DFT results

crystal; symmetry; system; expt.; method; calculated band gap [eV]
ZnIn2Te4; I-4; -; band gap = 1.4 eV (roughly, a direct gap, at an unstated temperature, by optical absorption); hybrid DFT (HSE06); 1.73
CoRuCuAl2; P4mm; strained +1.8% in shear between [001] and [100]; -; r2SCAN+rVV10; 0.00
Al4S4BrClI2; P1; -; -; HSE06+D3; 2.83
LaRhO3; Imma; -; LaRhO3 (Pnma): band gap = 1.35 eV; hybrid DFT (HSE06); 2.08
Al5P2As3; Cm; at 6 GPa; -; hybrid DFT (HSE06); 1.97
SrV2SbO8; C2/m; -; -; hybrid DFT (HSE06); 0.00
Zn2MnTe3; Cc; -; -; hybrid DFT (HSE06); 2.69
CdZn2S3; I-4m2; biaxial ε∥ = +1.5%, (001) plane; -; hybrid DFT (HSE06); 2.78